HSE06 + spin-orbit coupling predicts that an InAlP (In content 43.75%)/AlAs heterostructure on AlAs(001) has a valence band offset ΔE_v (positive if lower in the second layer) of -0.236 eV, a computed energy gap of the first layer of 2.153 eV and a computed energy gap of the second layer of 1.992 eV.
r²SCAN predicts that HfZrIr2Sb2 (space group Pm, no. 6) has a m_e* at 15° from the ab-plane normal of 0.44 mₑ, an electron effective mass along the b axis of 0.46 mₑ and a m_e* (15° from [100]) of 0.47 mₑ.
r2SCAN+U gives NaFeIn2F6 (space group Fm-3m, no. 225) a computed energy band gap of 2.17 eV.
HSE06 gives Rb2PdVS4 (space group Fddd, no. 70) a largest absolute integrated magnetization in any Pd atomic sphere of 0.42 Bohr magnetons.
r²SCAN predicts that Y3Ru2Ge3 (space group Cmcm) has a number of 4d electrons per yttrium atom in filled states of 2.0, an occupied Y 4d band centre relative to E_F of -2.20 eV, a number of 4d electrons per ruthenium atom in filled states of 7.5, an occupied Ru 4d band centre relative to E_F of -2.17 eV, a number of 4s electrons per germanium atom in filled states of 1.3 and an occupied Ge 4s band centre relative to E_F of -8.91 eV.
r²SCAN predicts that lithium vanadium disulfide (space group P31m, no. 157) has a volume of 15.8 Å^3/atom. Measurements on LiVS2 (P-3m1) find a volume of 15.19 Å³/atom (diffraction).
r²SCAN gives UCrB4 (space group Pbam, no. 55) (remark: metallic, and in good metals electrons carry most of the heat) a bulk/shear modulus ratio of 1.05, a longitudinal wave speed c_L of 7.34 km/s, a S-wave velocity V_S of 4.76 km/s, a v_m of 5.22 km/s, a Debye temp. of 726 K and a theoretical minimum κ_L of 2.0 W/mK.
HSE06 with spin-orbit coupling predicts that Ca4TiN4 (space group P-1) has an E_g,dir − E_g (HSE06+SOC) of 0.15 eV and a SOC-induced band gap narrowing (HSE06) of 0.00 eV.
r2SCAN+rVV10 predicts that HfN(100)/ML PtS2 (remark: the sheet didn't stay whole) has a rigid work of separation of 2.66 J m-2, a monolayer–substrate separation of 2.54 Å, a contact work function of 2.25 eV and a change in vacuum level upon adsorption of the 2D material of 2.93 eV.
r2SCAN+U predicts that Ta3Mo(PO4)6 (space group R3, no. 146) has an electron band mass of 6.30 mₑ.
AM05 gives Ta5TiC3 (space group P3m1, no. 156) a density of states within about 0.2 eV of the Fermi energy of 0.471 states/eV per atom.
r²SCAN gives Y3MgRhIr2Zn2 (space group Amm2) an average QTAIM charge of Y of 1.67 e, an average QTAIM charge of Mg of 1.47 e, an average QTAIM charge of Rh of -1.85 e, an average QTAIM charge of Ir of -2.23 e and an average QTAIM charge of Zn of -0.09 e.